First-principles data

- 10^15.3 cm⁻³ In-doped silicon grown at a temperature of 1100 °C: HSE (25% exact exchange in Si, 33% in Ge) defect energies with mass action log₁₀ of the hole density in cm⁻³ 15.28
- Al (Fm-3m), at 5 GPa: DFT (PBEsol) C44 50.86 GPa, ν_VRH 0.312, longitudinal sound velocity vl (polycrystalline) 7.494 km s⁻¹, S-wave velocity of the polycrystalline material 3.918 km s⁻¹, ΘD (elastic) 525.5 K [experiment: Al (Fm-3m) at ambient pressure: Poisson's ratio = 0.35 (polycrystal, 295 K), longitudinal speed of sound = 6.42 km/s (polycrystal, 295 K), transverse speed of sound = 3000 m/s, Debye temperature = 408 K (single crystal, from elastic constants, from literature single-crystal elastic constants); Al (cubic, Fm-3m) at ambient pressure: C44 = 28.5 GPa (single crystal, 298 K)]
- hexagonal Ti2CBi2 (P63/mmc): r2SCAN meta-GGA magnetic moment 0.0 μ_B/atom
- Ca2PdTiO6 (P21/m): HSE06 hybrid DFT calculated Eg (direct) 2.04 eV